crystal	symmetry	case	theory	remark	result	experiment
Bi2TcO5	C2/m	-	DFT-r2SCAN	-	calculated band gap 1.46 eV	-
RbTl2SbF6	P1	-	r2SCAN+rVV10	-	density 6.21 g/cm³; cohesive energy 3.75 eV/atom	-
CdClF	P213	-	DFT-HSE06	-	calculated least direct gap 4.58 eV	-
VGa2	P6/mmm	-	DFT-r2SCAN	-	resistivity times mean free path, ρλ (in the basal plane) 16.59 10⁻¹⁶ Ω m²; resistivity times mean free path, ρλ (along c) 9.445 10⁻¹⁶ Ω m²	-
KLiSe	P4/nmm	-	DFT-r2SCAN	-	calculated smallest direct gap 3.252 eV	-
ZnNiFe4O8	R3m	-	DFT-r2SCAN	-	magnetic moment 0.86 μB/atom	Zn0.5Ni0.5Fe2O4 (alloy, spinel, Fd-3m): saturation moment per atom = 0.714 μB (low temperature)
GeSb2Te4	R3m	sheet, 1 layer	rev-vdW-DF2	doubtful	cleavage energy 0.39 J/m2	-
TiAl2	P-3m1	-	DFT (LDA)	-	volume 15.7 Å³/atom	TiAl2 (Cmmm): volume = 16.09 Å³/atom (diffraction)
GdTeI6	P1	-	DFT-r2SCAN	-	magnetic moment 0.00 μB/atom	-
Ba3Yb2O5Te	P4/mmm	-	DFT-r2SCAN	-	volume 20.5 Å³/atom	volume = 20.34 Å³/atom (180 K, diffraction)
K2Zr2S5	C2/m	-	r2SCAN+rVV10	-	magnetic moment 0.00 μB/atom	-
ScGaAl2N4	P-42m	+3.6% biaxial strain in the (001) plane	DFT-PBEsol	without LO-TO splitting	highest zone-center phonon 684 cm-1	-
Na2SrSnS4	I-42m	-	r2SCAN+rVV10	-	density 3.17 g/cm³; cohesive energy 3.85 eV/atom	Na2SrSnS4 (trigonal, R3c): density = 3.248 g/cm³ (calculated from X-ray cell)
NH4PCl4	C2/m	-	r2SCAN+D4	-	volume 20.3 Å³/atom	-
NiGaO(PO4)	C2/m	-	DFT-r2SCAN	-	largest atomic moment 1.64 μB; magnetisation 0.00 T; lead of parallel spins over the best other order -2.6 meV per magnetic atom	-
Zn2BrF3	P21	-	DFT-r2SCAN	-	Fröhlich coupling α of the electrons 3.65; binding of the electrons' large polaron 112.4 meV; Fröhlich coupling α of the holes 9.05; mean energy of the longitudinal polar phonons 29 meV; electronic permittivity behind the polarons 2.62; static permittivity behind the polarons 7.5	-